{"formula": "TiSe3", "sg": "P21/m", "xc": "r2SCAN+rVV10", "sliding barrier ΔE_slide [meV/Å²]": 2.12, "interlayer sliding barrier (at the harder gap if there are two) [meV/Å²]": 2.12}
{"formula": "Ti₃MnN", "sg": "Pm3̄m, No. 221", "xc": "r2SCAN", "maximum local moment m_max [Bohr magnetons]": 3.74, "magnetic polarization J [T]": 0.42, "absolute value of the spin polarization at E_F [%]": 37, "energy gain of the FM state over the most stable alternative spin configuration [meV per magnetic atom]": 80}
{"formula": "ordered HfS₀.₅Se₁.₅", "sg": "C2/m, No. 12", "case": "2D slab, N = 2 layers", "xc": "PET-OMat-S+D3(BJ) (machine-learned potential)", "energy of cleavage [J/m2]": 0.43}
{"formula": "Sr3Ga3Si2GeH3", "sg": "R3", "xc": "PBEsol", "Hill shear modulus [GPa]": 44.29, "polycrystalline Young's modulus (Hill) [GPa]": 104.5, "highest zone-center phonon frequency of the computed cell [1/cm]": 1124, "mixing energy relative to SrGaGeH and SrGaSiH in the P3m1 structure [meV/atom]": 0.053, "ν_VRH": 0.180, "longitudinal wave velocity of the polycrystalline aggregate [km/s]": 4.981}
{"formula": "AlGaO₃", "sg": "R3c, No. 161", "case": "(112̄0) plane strained biaxially by -1%", "xc": "PBEsol", "low-frequency dielectric constant": 12.3}
{"formula": "Cd₂HgSe₃", "sg": "I4̄m2, No. 119", "xc": "PET-OMAD-S (machine-learned potential)", "compression modulus [GPa]": 51}
{"formula": "HfSi₃O₈", "sg": "P3m1, No. 156", "xc": "HSE06", "theoretical smallest direct gap [eV]": 6.049}
{"formula": "cubic diamond (carbon)", "xc": "PBE", "atomic volume [Å³/atom]": 5.7, "experiment": "volume = 5.67 Å³/atom (293 K, diffraction)"}